[DFT (PBEsol)] lead(II) titanate (PbTiO3) (space group P4mm, tetragonal), external pressure of 12 GPa: a = 3.838 Å, unit-cell parameter c = 3.875 Å, ρ = 8.817 g/cm^3, mean nearest-neighbor separation = 2.023 Å, minimum first-shell distance around Pb = 2.596 Å, longest Pb bond length in the first coordination shell = 2.718 Å; vs measured: PbTiO3 (P4mm) at ambient pressure: density = 7.9 g/cm³ (single crystal); PbTiO3 (tetragonal perovskite, P4mm) at ambient pressure: a = 3.902, c = 4.143 Å
[DFT (PBE)] ZrSiC2 (space group Pmc21, orthorhombic): a = 3.362 Å, lattice constant b = 6.252 Å, unit-cell parameter c = 4.968 Å, ρ = 4.559 g/cm^3, mean nearest-neighbor separation = 1.962 Å, shortest nearest-neighbor distance = 1.868 Å
[DFT (PBEsol)] 2H-carborundum (space group P63mc, hexagonal), external pressure of 4 GPa: a = 3.058 Å, unit-cell parameter c = 5.017 Å, ρ = 3.277 g/cm^3, mean nearest-neighbor separation = 1.872 Å, minimum first-shell distance around C = 1.872 Å, longest C bond length in the first coordination shell = 1.885 Å; vs measured: SiC (2H wurtzite, P63mc) at ambient pressure: density = 3.2 g/cm³ (single crystal, X-ray density, X-ray diffraction); SiC (α, wurtzite, P63mc) at ambient pressure: a = 3.081, c = 5.039 Å
[DFT (PBEsol)] SnGaCaH (space group P3m1, trigonal): a = 4.330 Å, unit-cell parameter c = 4.828 Å, ρ = 4.862 g/cm^3, mean nearest-neighbor separation = 2.142 Å, average distance from Sn to its 3 nearest neighbors = 2.631 Å; vs measured: a = 4.385, c = 4.968 Å (diffraction)